{"compound": "Os3Ta", "space_group": "Pm-3m", "method": "r2SCAN", "V/N [Å³/atom]": 14.9}
{"compound": "Cu2O", "space_group": "Pn-3m", "system": "+2.25% uniaxial strain along [111]", "experimental value": "unstrained Cu2O (Pn-3m): volume 12.96 Å³/atom (diffraction)", "method": "N12", "V/N [Å³/atom]": 12.8}
{"compound": "Pd2NpSi2", "space_group": "I4/mmm", "system": "+2.4% isotropic strain within the (110) plane", "method": "CHGNet 0.3.0 (machine-learned potential)", "remark": "not the ground state", "V/N [Å³/atom]": 17.3}
{"compound": "AlBa3N3", "space_group": "C2/m", "method": "HSE06", "V/N [Å³/atom]": 19.3}
{"compound": "VHfS2Se2", "space_group": "P-3m1", "method": "rVV10", "V/N [Å³/atom]": 22.0}
{"compound": "c-boron nitride", "experimental value": "volume 5.91 Å³/atom (diffraction)", "method": "CHGNet 0.3.0 (machine-learned potential)", "V/N [Å³/atom]": 5.9}
{"compound": "VRb2Br5", "space_group": "I4mm", "system": "-0.8% uniaxial strain parallel to [001]", "method": "r2SCAN", "V/N [Å³/atom]": 36.5}
{"compound": "ScCl3", "space_group": "R-3", "experimental value": "volume 26.11 Å³/atom (293 K, diffraction)", "method": "r²SCAN+rVV10", "V/N [Å³/atom]": 25.6}